First-principles data

We ran DFT-r2SCAN on TiTa2AgZnSn2Ge (space group Cm) and found that its volume is 19.1 A^3/atom.
We ran r²SCAN+rVV10 on amorphous Si87B13 oxynitride with 57% N (remark: a learned potential made the glass) and found that its high-frequency dielectric constant ε_∞ is 3.18 and its static dielectric constant is 6.18.
We ran r²SCAN+rVV10 on LiTlPb2Br6 (lithium thallium lead bromide) (space group R3) and found that its E_hull is 73 meV atom⁻¹, its cohesive energy (E_coh) is 3.02 eV/atom, its calculated density is 5.47 g cm⁻³ and its energy of formation including the spin-orbit interaction is -1.041 eV/atom.
We ran DFT-r2SCAN on Pt2AuZn6 intermetallic (space group Immm) and found that its unscreened free-electron (Drude) plasma energy is 7.42 eV, its smallest principal value of unscreened ħω_p is 6.13 eV, its lowest bulk plasmon energy is 10.80 eV, its LSPR quality factor −ε′/ε″ (λ = 633 nm) is 1.0, its solar absorptivity of the opaque material is 24 % and its T_lum (film thickness 10 nm) is 28 %.
When La2Y2Mg2AlGa (space group P4mm) (1 + 1 superlattice) is calculated with PET-OMat-S (machine-learned potential), the bulk elastic modulus is 42 GPa.
When La2TiRh4P3 (space group P-4m2) is calculated with DFT-r2SCAN, the minimum Rh–P interatomic distance is 2.41 angstrom, the minimum Ti–Rh interatomic distance is 2.48 angstrom and the minimum La–P interatomic distance is 3.10 angstrom.
We ran r²SCAN+rVV10 with HSE06 band edges on orthorhombic AlGaN2(100) [wurtzite (11-20)] on top of orthorhombic BiNbO4(010) and found that its VBO (AlGaN2 relative to BiNbO4) is 1.46 eV and its CBO (AlGaN2 relative to BiNbO4) is 1.71 eV.
When electrons in BaSi4O9 (space group P321) is calculated with HSE06 + SOC, the peak relaxation-time-normalized power factor at 600 K with S at least 100 μV K⁻¹ in absolute value is 11 ×10¹⁰ W/(m K² s) and the peak relaxation-time-normalized power factor at 900 K with S at least 100 μV K⁻¹ in absolute value is 23 ×10¹⁰ W/(m K² s).
We ran DFT-r2SCAN on RhPd2Zn3 intermetallic (space group P4/mmm) and found that its volume-normalized absorption cross section of a small nanosphere in water (400–700 nm) is 21 μm²/μm³ and its volume-normalized absorption cross section of a small nanosphere in water (700–1350 nm) is 5.6 μm²/μm³.
We ran DFT-r2SCAN on an Ag2CdSiSe2S2(100) slab (space group C2) (remark: may be polar) and found that its specific surface energy is 0.94 J/m^2.
We ran r²SCAN + SOC on hole carriers in CsK2PdF5 (cesium potassium palladium fluoride) (space group P4/mbm) (remark: The holes are so heavy that they may hop rather than move in bands, which the calculation assumes) and found that its thermopower at 300 K for a doping level of 1e+18 cm⁻³ is 834 uV/K, its thermopower at 300 K for a doping level of 1e+19 cm⁻³ is 636 uV/K, its thermopower at 300 K for a doping level of 1e+20 cm⁻³ is 437 uV/K and its thermopower at 300 K for a doping level of 1e+21 cm⁻³ is 236 uV/K.
We ran r²SCAN+rVV10 on AgAuAl2Te4 (silver gold aluminum telluride) (space group I-4) and found that its principal EFG component V_zz at the Ag site is 2.17 ×10²¹ V/m², its η_Q(Ag) is 0.00, its principal EFG component V_zz at the Te site is -18.1 ×10²¹ V/m² and its η_Q(Te) is 0.59.
When Ba2MoO3F4 (space group Cc) is calculated with DFT-r2SCAN (remark: signs depend on the cell's orientation), the piezoelectric matrix element e11 (stress-charge form) is -0.11 C/m2, the piezoelectric matrix element e12 (stress-charge form) is 0.22 C/m2, the piezoelectric matrix element e13 (stress-charge form) is -0.72 C/m2, the piezoelectric matrix element e15 (stress-charge form) is 0.56 C/m2, the piezoelectric matrix element e24 (stress-charge form) is 0.07 C/m2 and the piezoelectric matrix element e26 (stress-charge form) is -0.11 C/m2.
When Mg3VS4 (magnesium vanadium sulfide) (space group Pm-3m) (temperature: 300) is calculated with r²SCAN+rVV10 (remark: without scattering by spins), the lattice thermal conductivity along the most conductive direction at 300 K (BTE, r2SCAN) is 22.92 W/m·K, the direction-averaged phonon thermal conductivity of the isotopically pure crystal at 300 K from the Boltzmann transport equation with r2SCAN is 23.70 W/m·K, the aa component of the lattice thermal conductivity tensor at 300 K (BTE with r2SCAN force constants) is 22.92 W/m·K, the lattice thermal conductivity along the b axis at 300 K (BTE, r2SCAN) is 22.92 W/m·K and the κ_ph ∥ c (300 K, BTE, r2SCAN) is 22.92 W/m·K.
When a cubic NaBr(100)/palmierite-type Ba3V2O8(0001) stack is calculated with r²SCAN+rVV10, the separation work is 0.395 J/m^2, the minimum atom–atom distance between film and substrate is 2.22 angstrom and the interface dipole is 1.94 eV.
We ran DFT-r2SCAN on Sc5NCl8 (space group C2/m) and found that its Sc-3d N(E_F) per eV per Sc atom is 0.69, its N-2p N(E_F) per eV per N atom is 0.033 and its Cl-3p N(E_F) per eV per Cl atom is 0.032.
We ran r²SCAN+U on Mn2O3 (manganese oxide) (space group R-3) and found that its conduction-band effective mass parallel to the ab plane is 1.8 mₑ and its electron effective mass along c is 1.5 mₑ.
When KAuNpS3 (space group Cmcm) is calculated with r²SCAN+rVV10 shifted to the HSE06 gap, the long-wavelength refractive index is 2.53, the electronic part of the relative permittivity (ε_el) is 6.39, the real refractive index (589 nm) is 2.96, the long-wavelength birefringence is 0.421, the birefringence value (Δn) at λ = 589 nm is 0.878 and the energy at which direct absorption first reaches 1 per micrometre is 2.05 eV.
When the (11-20) surface plane of BaTiSe3 (barium titanium selenide) (space group P3m1) (4.5 Å film) is calculated with DFT-HSE06, the surface electron affinity is 3.04 eV.
We ran DFT-r2SCAN on CeNiSi (cerium nickel silicide) (space group I4_1md) and found that its ρ × λ (worst axis) is 45.7 ×10⁻¹⁶ Ω m² and its current spin polarization is -36 %.
When FeTe (P63/mmc) is measured, the volume is 17.67 Å³/atom (diffraction). We ran r²SCAN+D3 on tetragonal FeTe (remark: D3 may have made this false) and found that its volume is 25.2 A^3/atom.
When La2MgAg3Sn4 intermetallic (space group P-4m2) is calculated with DFT-r2SCAN, the DOS at E_F with SOC is 0.32 per eV per atom.
When Ca2Cu4Zn3Ga intermetallic (space group P-4m2) is calculated with DFT-r2SCAN, the volume-normalized absorption cross section of a small nanosphere in water (400–700 nm) is 25 μm²/μm³ and the volume-normalized absorption cross section of a small nanosphere in water (700–1350 nm) is 2.3 μm²/μm³.
We ran r²SCAN+rVV10 on Zn2AlTe4 (space group P-42m) and found that its Zn-3d N(E_F) per eV per Zn atom is 0.040, its Al-3p N(E_F) per eV per Al atom is 0.048, its Te-5s N(E_F) per eV per Te atom is 0.015 and its Te-5p N(E_F) per eV per Te atom is 1.18.
When monoclinic ZnWO4 (at 300 K) is calculated with DFT-r2SCAN, the median heat-carrier MFP is 12 nm, the median v_g of heat-carrying phonons is 2.6 km/s and the median lifetime of heat-carrying phonons is 4.9 ps.
We ran r²SCAN + SOC on electrons as charge carriers in YSc(BO3)2 (space group R-3) and found that its peak relaxation-time-normalized power factor at 300 K is 15 ×10¹⁰ W/(m K² s), its peak relaxation-time-normalized power factor at 600 K is 27 ×10¹⁰ W/(m K² s) and its peak relaxation-time-normalized power factor at 900 K is 30 ×10¹⁰ W/(m K² s).
We ran DFT-r2SCAN on Na2MgCl4 (sodium magnesium chloride) (space group Pbam) (at 300 K) and found that its 100 × F_cubic/F_harmonic at classical thermal displacements is 25, its % of heat-carrying phonon scattering from 4ph processes is 18 and its off-diagonal contribution to lattice thermal conductivity in percent is 28.
When Mg3Ti2VN6 (magnesium titanium vanadium nitride) (space group P-1) is calculated with DFT-r2SCAN, the E_hull is 20 meV atom⁻¹, the cohesive energy (E_coh) is 5.42 eV/atom and the calculated density is 4.35 g cm⁻³.
When Cs2CeAg2S4 (cesium cerium silver sulfide) (space group C2/m) is calculated with r²SCAN+rVV10, the E_hull is 0.0 meV atom⁻¹, the cohesive energy (E_coh) is 4.06 eV/atom and the calculated density is 5.13 g cm⁻³.
When C8H20CdI4N2 (space group P2/c) is calculated with r²SCAN+rVV10, the E_hull is 106 meV atom⁻¹, the cohesive energy (E_coh) is 3.81 eV/atom, the calculated density is 2.86 g cm⁻³ and the energy of formation including the spin-orbit interaction is -0.234 eV/atom.
When TlFeSe2 (thallium iron selenide) (space group C2/m) is calculated with r²SCAN+rVV10 and HSE06, the vibrational frequency with the highest IR intensity is 246 cm^-1, the intensity of the strongest IR band is 166 km/mol, the total IR intensity is 447 km/mol and the highest LO frequency of the IR-active modes is 300 cm^-1.
We ran DFT-r2SCAN on CoRu3 intermetallic (space group P-6m2) and found that its minimum Co–Ru interatomic distance is 2.57 angstrom and its Ru–Ru nearest-neighbor distance is 2.62 angstrom.